| Compound | Symmetry | Case | expt. | Functional | Remark | Result |
|---|---|---|---|---|---|---|
| ordered Mg1.5Zn3.5Au | R-3m, #166 | - | - | r2SCAN | - | energy above hull 38 meV/atom; cohesive energy 2.07 eV/atom; states at Fermi level 0.20 per eV per atom; unenhanced Sommerfeld coefficient 2.88 mJ/(mol K²); density 7.78 g/cm³; formation energy with spin-orbit coupling -0.225 eV/atom |
| ZrZnGe | I4/mmm | - | - | r2SCAN | - | energy above hull 0.0 meV/atom; cohesive energy 4.28 eV/atom; states at Fermi level 0.36 per eV per atom; unenhanced Sommerfeld coefficient 2.55 mJ/(mol K²); density 7.31 g/cm³ |
| Ge6 Ta2 Ti1 | C222, #21 | - | - | PBEsol+DMFT | - | electronic heat capacity coefficient γ 5.283 mJ/(mol K²) |
| TaMoSi | - | (010) film, about 12 Å thick ({100} on the underlying tetragonal axes), with V for the outermost Ta | - | PBEsol+DMFT | - | electronic heat capacity coefficient γ 8.739 mJ/(mol K²) |
| Fe4 Nb1 Zr3 | P4/mmm, #123 | - | - | r2SCAN | - | energy above hull 142 meV/atom; cohesive energy 5.28 eV/atom; states at Fermi level 0.55 per eV per atom; unenhanced Sommerfeld coefficient 10.40 mJ/(mol K²); density 7.78 g/cm³ |
| glassy boron-nitrogen-hydrogen (39 at.% B, 26 at.% N and 35 at.% H, density 2.630 g/cm³) | - | - | - | r2SCAN+rVV10 | a learned potential made the glass; the glass is under strong stress | vibrational entropy at 300 K 0.503 k_B per atom; zero-point energy 210 meV/atom |
| α-zinc diphosphide (ZnP2) | P43212, #96 | - | bulk modulus 63.6 GPa (single crystal, ultrasonic velocities); ZnP2 (phase not stated): heat capacity 73.2 J/(mol K) (298 K) | first-order quasi-harmonic phonons in HSE06 (with r2SCAN's k-mesh correction) | - | mean linear thermal expansion at 300 K by HSE06 6.9 10⁻⁶/K; mean linear thermal expansion from 300 to 1000 K by HSE06 7.8 10⁻⁶/K; mean Grüneisen parameter at 300 K by HSE06 0.85; thermal pressure coefficient at 300 K by HSE06 1.50 MPa/K; Reuss bulk modulus at 300 K by HSE06 71.9 GPa; heat capacity at constant pressure at 300 K by HSE06 64.2 J/(mol K) |
| O13 S4 Sr1 | C2/c, #15 | - | - | r2SCAN | - | vibrational entropy (50 K) 40 J/(mol K); vibrational entropy (100 K) 113 J/(mol K); vibrational entropy (200 K) 239 J/(mol K); vibrational entropy (298 K) 342 J/(mol K); vibrational entropy (600 K) 576 J/(mol K); vibrational entropy (1000 K) 781 J/(mol K) |
| Ta2Cr3Ge | R-3m | - | - | r2SCAN | - | energy above hull 64 meV/atom; cohesive energy 5.17 eV/atom; states at Fermi level 0.30 per eV per atom; unenhanced Sommerfeld coefficient 4.20 mJ/(mol K²); density 11.75 g/cm³; formation energy with spin-orbit coupling -0.134 eV/atom |
| Au1 Ga4 Pt1 Sc2 | Amm2, #38 | - | - | r2SCAN | - | energy above hull 0.0 meV/atom; cohesive energy 4.36 eV/atom; states at Fermi level 0.24 per eV per atom; unenhanced Sommerfeld coefficient 4.48 mJ/(mol K²); density 9.21 g/cm³; formation energy with spin-orbit coupling -0.806 eV/atom |
| Co1 Cr5 Mn3 | Imm2, #44 | - | - | PBEsol+DMFT | - | electronic heat capacity coefficient γ 67.518 mJ/(mol K²) |
| Ga1 Ru1 V4 | P4/mmm, #123 | - | - | r2SCAN | - | energy above hull 74 meV/atom; cohesive energy 4.92 eV/atom; states at Fermi level 0.42 per eV per atom; unenhanced Sommerfeld coefficient 5.94 mJ/(mol K²); density 7.60 g/cm³ |
| SrCaNi3 | P3m1 | - | - | r2SCAN+rVV10 | - | energy above hull 43 meV/atom; cohesive energy 3.82 eV/atom; states at Fermi level 0.66 per eV per atom; unenhanced Sommerfeld coefficient 7.75 mJ/(mol K²); density 4.33 g/cm³ |
| Hf6 Mo1 Sb2 | P-62m, #189 | - | - | r2SCAN | - | energy above hull 43 meV/atom; cohesive energy 5.80 eV/atom; states at Fermi level 0.55 per eV per atom; unenhanced Sommerfeld coefficient 11.61 mJ/(mol K²); density 12.21 g/cm³; formation energy with spin-orbit coupling -0.367 eV/atom |
| Ca6Pt5Au | Immm | - | - | r2SCAN | - | energy above hull 31 meV/atom; cohesive energy 4.62 eV/atom; states at Fermi level 0.15 per eV per atom; unenhanced Sommerfeld coefficient 4.3 mJ/(mol K²); density 9.20 g/cm³; formation energy with spin-orbit coupling -0.867 eV/atom |
| Ba2 In1 Zn7 | P-4m2, #115 | - | - | r2SCAN | - | energy above hull 83 meV/atom; cohesive energy 1.91 eV/atom; states at Fermi level 0.70 per eV per atom; unenhanced Sommerfeld coefficient 16.6 mJ/(mol K²); density 6.17 g/cm³ |
| Hf2 P2 V3 | C2/m, #12 | - | - | r2SCAN | - | energy above hull 84 meV/atom; cohesive energy 5.71 eV/atom; states at Fermi level 0.43 per eV per atom; unenhanced Sommerfeld coefficient 7.14 mJ/(mol K²); density 9.02 g/cm³; formation energy with spin-orbit coupling -0.922 eV/atom |
| S3 Se5 Sn3 V1 | Pm, #6 | - | - | PBEsol+DMFT | - | electronic heat capacity coefficient γ 23.68 mJ/(mol K²) |
| Ca1 Ge3 Ti1 | P63/mmc, #194 | - | - | r2SCAN | - | energy above hull 94 meV/atom; cohesive energy 4.19 eV/atom; states at Fermi level 0.45 per eV per atom; unenhanced Sommerfeld coefficient 5.30 mJ/(mol K²); density 5.08 g/cm³ |
| Au1 Ni9 Si2 | P4/mmm, #123 | - | - | PBEsol+DMFT | - | electronic heat capacity coefficient γ 54.56 mJ/(mol K²) |
| TaAgAl | P21/m | - | - | r2SCAN | - | energy above hull 84 meV/atom; cohesive energy 4.94 eV/atom; states at Fermi level 0.46 per eV per atom; unenhanced Sommerfeld coefficient 3.24 mJ/(mol K²); density 10.45 g/cm³; formation energy with spin-orbit coupling -0.137 eV/atom |
| hexagonal YGaO3 | P63cm | - | - | harmonic phonons in HSE06 (as a correction to r2SCAN's) | - | vibrational entropy at 298 K by HSE06 92.0 J/(mol K); harmonic heat capacity at 298 K by HSE06 97.0 J/(mol K); ratio of the lowest phonon gap's upper edge to its lower (1 if there is no gap) by HSE06 1.01; highest phonon at Γ without the LO shift by HSE06 727 cm⁻¹; most imaginary phonon (negative, or 0 if there is none) by HSE06 0 cm⁻¹; lowest optical phonon at Γ (negative if imaginary) by HSE06 103 cm⁻¹ |
| Y2(CO3)3 (yttrium carbonate) | I213, #199 | - | - | r2SCAN | - | isochoric heat capacity (50 K) 43 J/(mol K); isochoric heat capacity (100 K) 111 J/(mol K); isochoric heat capacity (200 K) 176 J/(mol K); isochoric heat capacity (298 K) 214 J/(mol K); isochoric heat capacity (600 K) 284 J/(mol K); isochoric heat capacity (1000 K) 319 J/(mol K) |
| Y4Ge2C | Cmce | - | - | r2SCAN | - | energy above hull 31 meV/atom; cohesive energy 5.36 eV/atom; states at Fermi level 0.05 per eV per atom; unenhanced Sommerfeld coefficient 0.91 mJ/(mol K²); density 5.09 g/cm³ |